{"formula": "Y2C3O9", "sg": "Cm", "xc": "HSE06", "cell volume per atom [Å³ per atom]": 12}
{"formula": "Ni3Al7", "sg": "Im-3m", "xc": "r2SCAN", "cell volume per atom [Å³ per atom]": 14}
{"formula": "Ti2WTa", "sg": "F-43m", "xc": "r2SCAN", "remark": "doubtful", "cell volume per atom [Å³ per atom]": 17}
{"formula": "antifluorite Na2O", "case": "under an applied pressure of 15 GPa", "expt.": "Na2O (Fm-3m) at ambient pressure: volume = 14.25 Å³/atom (diffraction)", "xc": "PBE+D3", "cell volume per atom [Å³ per atom]": 11}
{"formula": "Ge2Si", "sg": "I41/amd", "xc": "GFN1-xTB (tight binding)", "cell volume per atom [Å³ per atom]": 24}
{"formula": "orthorhombic ZrPbO3", "expt.": "volume = 14.25 Å³/atom (300 K, diffraction)", "xc": "r2SCAN", "cell volume per atom [Å³ per atom]": 14}
{"formula": "β1-AlCu3", "sg": "Fm-3m", "case": "(001) plane strained biaxially by +1.6%", "xc": "PBEsol", "cell volume per atom [Å³ per atom]": 12}
{"formula": "MnKSbO4", "sg": "P4/nmm", "xc": "r2SCAN+U", "cell volume per atom [Å³ per atom]": 14}